crystal, space group, case, method, remark, result, experiment
Ga4Bi intermetallic, "Imma, orthorhombic", -, r2SCAN meta-GGA, -, E_hull 162 meV/atom; energy of cohesion 2.58 eV atom⁻¹; DOS(E_F) 0.35 per eV per atom; bare Sommerfeld coefficient 4.15 mJ/(mol K²); ρ 7.66 g/cm3; spin-orbit-corrected formation energy per atom 0.155 eV atom⁻¹, -
Sc2FeRu intermetallic, "P4/mmm, tetragonal", -, PBEsol+DMFT, -, electronic specific heat coefficient C_el/T 30.724 mJ/(mol K²), -
MgAg4Au2 intermetallic, "P1, triclinic", -, r2SCAN meta-GGA, -, E_hull 45 meV/atom; energy of cohesion 3.03 eV atom⁻¹; DOS(E_F) 0.27 per eV per atom; bare Sommerfeld coefficient 4.48 mJ/(mol K²); ρ 11.61 g/cm3; spin-orbit-corrected formation energy per atom -0.165 eV atom⁻¹, -
SrCoAl2 intermetallic, "P21/m, monoclinic", -, PBEsol+DMFT, -, electronic specific heat coefficient C_el/T 7.656 mJ/(mol K²), -
CrV3P4, Pm, +1% biaxial strain in the (001) plane, PBEsol+DMFT, -, electronic specific heat coefficient C_el/T 12.680 mJ/(mol K²), -
GeTiO4, P2/c, -, r2SCAN meta-GGA, -, lowest Γ-point phonon frequency excluding acoustic modes (imaginary reported as negative) 174.9 cm-1; orientation-averaged linear thermal expansion coefficient α_L(300 K) 5.285 ppm/K; Grüneisen constant γ at room temperature 1.300; isobaric heat capacity at room temperature 106.50 J/(mol K); S(298.15 K) 83.94 J/(mol K), -
LaSc2Ru intermetallic, "P4/mmm, tetragonal", -, r2SCAN meta-GGA, -, E_hull 41 meV/atom; energy of cohesion 4.91 eV atom⁻¹; DOS(E_F) 0.81 per eV per atom; bare Sommerfeld coefficient 7.60 mJ/(mol K²); ρ 5.79 g/cm3, -
"a-SiH (atomic ratio Si:H = 58:42, ρ = 1.839 g/cm³)", -, -, r²SCAN+rVV10, a learned potential made the glass, phonon contribution to the entropy at room temperature 1.82 k_B per atom; zero-point energy per atom 122 meV/atom, -
Ti3W5 intermetallic, "Im-3m, cubic", -, PBEsol+DMFT, -, electronic specific heat coefficient C_el/T 29.000 mJ/(mol K²), -
Au8Zn3Al2 intermetallic, "Cmmm, orthorhombic", -, r2SCAN meta-GGA, -, E_hull 34 meV/atom; energy of cohesion 3.23 eV atom⁻¹; DOS(E_F) 0.30 per eV per atom; bare Sommerfeld coefficient 9.4 mJ/(mol K²); ρ 13.56 g/cm3; spin-orbit-corrected formation energy per atom -0.238 eV atom⁻¹, -
BaZnF4, Cmc21, -, r2SCAN meta-GGA, -, S_vib at 50 K 19.2 J/(mol K); S_vib at 100 K 57.6 J/(mol K); S_vib at 200 K 127.2 J/(mol K); S_vib at 298 K 178.2 J/(mol K); S_vib at 600 K 276.6 J/(mol K); S_vib at 1000 K 351.6 J/(mol K), -
iron osmium oxide FeOsO4, "I41md, tetragonal", -, r²SCAN+U, -, S_vib at 50 K 4.8 J/(mol K); S_vib at 100 K 21.6 J/(mol K); S_vib at 200 K 64.2 J/(mol K); S_vib at 298 K 103.8 J/(mol K); S_vib at 600 K 192.0 J/(mol K); S_vib at 1000 K 264.6 J/(mol K), -
CsCl-type CuY, -, -, r2SCAN meta-GGA, -, E_hull 21 meV/atom; energy of cohesion 4.23 eV atom⁻¹; DOS(E_F) 0.53 per eV per atom; bare Sommerfeld coefficient 2.52 mJ/(mol K²); ρ 6.10 g/cm3, -
scandium ruthenium carbide ScRu3C, "Pm-3m, cubic", -, PBEsol+DMFT, -, electronic specific heat coefficient C_el/T 7.280 mJ/(mol K²), -
TaIr intermetallic, "Pmma, orthorhombic", -, r2SCAN meta-GGA, -, E_hull 10 meV/atom; energy of cohesion 8.18 eV atom⁻¹; DOS(E_F) 0.70 per eV per atom; bare Sommerfeld coefficient 3.30 mJ/(mol K²); ρ 19.54 g/cm3; spin-orbit-corrected formation energy per atom -0.648 eV atom⁻¹, -
O2Si, "Ia-3d, cubic", -, "r²SCAN, harmonic, at constant volume", -, harmonic heat capacity C_V at 298 K (r2SCAN) 44.1 J/(mol K), "O2Si (P3121): heat capacity = 44.4 J/(mol K) (298.15 K, evaluated compilation)"
Zn2SiSe4, I-42m, -, r2SCAN meta-GGA, -, constant-volume heat capacity at 50 K 56.0 J/(mol K); constant-volume heat capacity at 100 K 107.1 J/(mol K); constant-volume heat capacity at 200 K 147.7 J/(mol K); constant-volume heat capacity at 298 K 161.0 J/(mol K); constant-volume heat capacity at 600 K 170.8 J/(mol K); constant-volume heat capacity at 1000 K 172.9 J/(mol K), -
yttrium aluminum antimonide Y5Al2Sb2, "Cmce, orthorhombic", -, r²SCAN+rVV10, -, E_hull 0.0 meV/atom; energy of cohesion 4.75 eV atom⁻¹; DOS(E_F) 0.41 per eV per atom; bare Sommerfeld coefficient 8.82 mJ/(mol K²); ρ 5.02 g/cm3; spin-orbit-corrected formation energy per atom -0.882 eV atom⁻¹, -
lanthanum arsenide La3As2, "R-3m, rhombohedral", -, r²SCAN+rVV10, -, E_hull 59 meV/atom; energy of cohesion 5.17 eV atom⁻¹; DOS(E_F) 0.33 per eV per atom; bare Sommerfeld coefficient 3.85 mJ/(mol K²); ρ 5.70 g/cm3, -
nickel aluminum silicide Ni4AlSi3, "R3, rhombohedral", -, "r²SCAN, harmonic", -, "vibrational contribution to the entropy at 298 K using the r²SCAN functional 191.2 J/(mol K); highest zone-centre mode frequency from r²SCAN, neglecting LO–TO splitting 408 cm-1; r²SCAN minimum phonon frequency (negative if imaginary, otherwise set to 0) 0 cm-1; min ω_opt(Γ) (r2SCAN, < 0 if imaginary) 147 cm-1; r2SCAN phonon frequency averaged over all modes 250 cm-1; zero-point energy (r2SCAN) 46.5 meV/atom", -
Sr4BiNTe, I4mm, -, r²SCAN+rVV10, -, S_vib at 50 K 51.1 J/(mol K); S_vib at 100 K 126.7 J/(mol K); S_vib at 200 K 227.5 J/(mol K); S_vib at 298 K 292.6 J/(mol K); S_vib at 600 K 410.9 J/(mol K); S_vib at 1000 K 499.8 J/(mol K), -
GaO3PS, "P1, triclinic", -, r2SCAN meta-GGA, -, constant-volume heat capacity at 50 K 21.6 J/(mol K); constant-volume heat capacity at 100 K 46.2 J/(mol K); constant-volume heat capacity at 200 K 82.2 J/(mol K); constant-volume heat capacity at 298 K 103.8 J/(mol K); constant-volume heat capacity at 600 K 132.0 J/(mol K); constant-volume heat capacity at 1000 K 142.2 J/(mol K), -
Ba7Ag4Au intermetallic, "Cm, monoclinic", -, r2SCAN meta-GGA, -, E_hull 59 meV/atom; energy of cohesion 2.69 eV atom⁻¹; DOS(E_F) 0.71 per eV per atom; bare Sommerfeld coefficient 20.2 mJ/(mol K²); ρ 5.10 g/cm3; spin-orbit-corrected formation energy per atom -0.262 eV atom⁻¹, -
Cr3Ga4, C2/m, -, r2SCAN meta-GGA, -, E_hull 49 meV/atom; energy of cohesion 3.19 eV atom⁻¹; DOS(E_F) 0.38 per eV per atom; bare Sommerfeld coefficient 6.16 mJ/(mol K²); ρ 6.66 g/cm3, "density = 7.01 g/cm³ (Fe3Ga4 type, monoclinic, direct density measurement)"